Simulation summary

## InSb2S4Cl (C2/m), on the r2SCAN+rVV10 structure
HSE06 with spin-orbit coupling results
theoretical band-gap energy: 2.14 eV
lab value: band gap = 1.8 eV (UV-vis diffuse reflectance)